Simulation summary

According to r2SCAN, Mg3Pd12Pt in P4/mmm has a permittivity at 633 nm (ε1) of -12 and a permittivity at 633 nm (ε2) of 16.

According to r2SCAN+rVV10, 1L-phosphorene contacted by PtTe2 has a unrelaxed work of separation of 0.323 J/m², a spacing of 3.42 Å, a work function of the contact of 4.38 eV and a change of vacuum level on adding the sheet of 0.120 eV.

According to r2SCAN, ThTi2O6 in C2/c has a volume of 12.2 Å³/atom. When ThTi2O6 (C2/c) is measured, the volume is 12.11 Å³/atom (diffraction).

According to r2SCAN, CsBa4SrTa3Nb3O18 in Pmm2 has a least plasma energy over polarisations of 3.55 eV, a ratio of the second-greatest to the greatest of the three principal plasma energies of 0.93, a share of sunlight that a flat surface absorbs of 45 %, a transmittance of daylight through a film 10 nm thick of 97 %, a plasmonic quality −ε1/ε2 at 633 nm of 1.60 and a reflectance at 633 nm of 58 %.

According to Boltzmann equation in PET-MAD, on a structure that the potential relaxed and DFT didn't, ordered Mg0.375Zn0.625O in Pmn21 (temperature: 300) has a share of the lattice thermal conductivity that is tunnelling between modes at 300 K by the Boltzmann equation in a learned potential of 2.19 %, a share of the heat-carrying phonons' scattering that is by four-phonon collisions at 300 K by the Boltzmann equation in a learned potential of 8.3 %, a free path beyond which half of the heat is carried at 300 K by the Boltzmann equation in a learned potential of 60.9 nm, a lattice thermal conductivity along a at 300 K by the Boltzmann equation in a learned potential of 30.20 W/(m K), a lattice thermal conductivity along b at 300 K by the Boltzmann equation in a learned potential of 12.59 W/(m K) and a lattice thermal conductivity along c at 300 K by the Boltzmann equation in a learned potential of 27.64 W/(m K).

At the r2SCAN level, TaW4 in I4/m shows a lowest optical phonon at the zone centre (negative if imaginary) of 149.1 cm⁻¹.

According to r2SCAN, NiPd2Pt7Sb2 in Cmmm has an energy of formation of -0.17 eV/atom.

According to DD-RSH-CAM, the point defect P_Si in Ba2Si5N8 in Pmn21 (at (0, 0.95, 0.69), Wyckoff 2a) (remark: further charges may be stable) has a transition level above valence band (+1/-1) of 4.71 eV and a transition level below conduction band (+1/-1) of 0.21 eV.

According to r2SCAN+rVV10, C15H13KN2OS2 in P-1 has a bulk over shear modulus of 2.74, a longitudinal sound speed of 3.47 km/s, a transverse sound speed of 1.72 km/s, a mean sound speed of 1.93 km/s, a Debye temperature of 260 K and a minimum lattice thermal conductivity of 0.79 W/(m K).

According to r2SCAN+U shifted to the HSE06 gap, MgNi4O5(O2)2 in P2/c has a calculated onset above band gap of 0.26 eV, an onset of direct absorption at 10 per μm of 1.86 eV and an efficiency of an ideal solar cell 0.5 μm thick by direct absorption of 22.4 %.

At the r2SCAN level, a BaBi6O4(PO4)4(010) slab in P-1 (top layer a half-occupied layer of O, then a half-occupied layer of O, P, a half-occupied layer of O and O) shows an outer atoms move out from slab middle (O) of -0.37 Å.

At the r2SCAN level, La8BiSe7 in Fm-3m shows an energy of formation of -2.12 eV/atom.

At the PBEsol level, Fe3Ge in Fm-3m (+1.5% [111] uniaxial strain) shows a volume of 11.3 Å³/atom. In the lab, unstrained Fe3Ge (P63/mmc) shows a volume of 12.21 Å³/atom (diffraction).

According to PBEsol, ordered Sn0.1Ge0.9 in I-4m2 has a volume of 24.0 Å³/atom.

At the r2SCAN+rVV10 level, Ag2ZnGeTe3Se in Cm shows a shear modulus of 15 GPa and a Young's modulus of 42 GPa.

According to r2SCAN, Sc3AsTe3 in I4132 has a bulk modulus of 50 GPa.

At the HSE06 with spin–orbit coupling level, holes in Al(IO3)3 in P63 (remark: The holes are so heavy that they may hop rather than move in bands, which the calculation assumes) shows a Seebeck coefficient at 600 K (doping 1e+18 per cm³) of 781 μV/K, a Seebeck coefficient at 600 K (doping 1e+19 per cm³) of 583 μV/K, a Seebeck coefficient at 600 K (doping 1e+20 per cm³) of 384 μV/K and a Seebeck coefficient at 600 K (doping 1e+21 per cm³) of 184 μV/K.

According to r2SCAN, Cu2InBSe4 in I-4 has a rms displacement at 298 K (Cu, c) of 0.123 Å, a rms displacement at 298 K (Cu, perpendicular to c) of 0.128 Å, a rms displacement at 298 K (In, c) of 0.097 Å, a rms displacement at 298 K (In, perpendicular to c) of 0.103 Å, a rms displacement at 298 K (B, c) of 0.090 Å and a rms displacement at 298 K (B, perpendicular to c) of 0.093 Å.

At the r2SCAN level, Sc2Rh3Si in R-3m shows a permittivity at 633 nm (ε1) of -0.23 and a permittivity at 633 nm (ε2) of 29.

According to HSE06, the point defect H_i in C40 chromium disilicide has a transition level above valence band (+1/0) of 0.88 eV and a transition level below conduction band (+1/0) of 0.49 eV.

According to PBEsol+D3(BJ), SbGaO2Se in P4mm (+0.75% biaxial strain in the (001) plane) has an energy relative to the unstrained cell of 1.356 meV/atom and a mean in-plane stress, positive in tension of 1.790 GPa.

At the r2SCAN+rVV10 level, BaIrAuSb2 in P4/nmm shows a unscreened plasma energy of free electrons of 4.62 eV, a least unscreened plasma energy over polarisations of 3.54 eV, a lowest plasmon of 12.30 eV, a sunlight absorbed by an opaque piece of 47 %, a daylight through a 10 nm film of 38 % and a width of hyperbolic range of 0.00 eV.

According to r2SCAN, CaCuSi4O10 in P4/ncc (at 300 K) has a median speed (heat carriers along the best direction) of 2.1 km/s.

According to r2SCAN, Ca3Au2Se2 in P-3m1 has an energy of formation of -1.50 eV/atom.

According to r2SCAN, Ca2Ni2Al3 in C2/m has a nearest neighbours (Ni–Al) of 2.43 Å and a nearest neighbours (Ca–Ni) of 2.83 Å.

At the r2SCAN+rVV10 level, USn2Cl8 in C2/m shows a mean Bader charge (U) of 2.40 e, a mean Bader charge (Sn) of 1.37 e and a mean Bader charge (Cl) of -0.64 e.

At the HSE06 level, HfZrW4Mo2C6 in Pm shows a density of states within about 0.4 eV of the Fermi level of 0.329 states/eV per atom.

According to HSE06, K3NpS4 in P2/c has a calculated band gap of 1.14 eV.

At the HSE06 level, C8H16Au2N8Zn in C2/m shows a calculated band gap of 2.71 eV.

At the r2SCAN level, In2Al4As3Bi3 in P3m1 (in the unit cell of In2Al4As3Sb3) shows an elastic constant C44 of 23.51 GPa, a Poisson's ratio (Hill average) of 0.311, a longitudinal speed of sound in a polycrystal of 4.093 km/s, a transverse speed of sound in a polycrystal of 2.145 km/s and an elastic Debye temperature of 235.4 K.

According to HSE06 with spin–orbit coupling, Y4N2Te2Se in C2/m has a undoped conductivity over relaxation time (best conducting, 600 K) of 0.00091 ×10¹⁸ per Ω m s, a undoped conductivity over relaxation time (best conducting, 900 K) of 0.049 ×10¹⁸ per Ω m s, a undoped conductivity over relaxation time (second, 600 K) of 0.00012 ×10¹⁸ per Ω m s, a undoped conductivity over relaxation time (second, 900 K) of 0.0058 ×10¹⁸ per Ω m s, a undoped conductivity over relaxation time (third, 600 K) of 5.8e-05 ×10¹⁸ per Ω m s and a undoped conductivity over relaxation time (third, 900 K) of 0.0030 ×10¹⁸ per Ω m s.

At the HSE06 with spin–orbit coupling level, electrons in Na2SrP4O12 in P4/nbm shows a Seebeck coefficient at 600 K (doping 1e+18 per cm³) of -494 μV/K, a Seebeck coefficient at 600 K (doping 1e+19 per cm³) of -299 μV/K and a Seebeck coefficient at 600 K (doping 1e+20 per cm³) of -125 μV/K.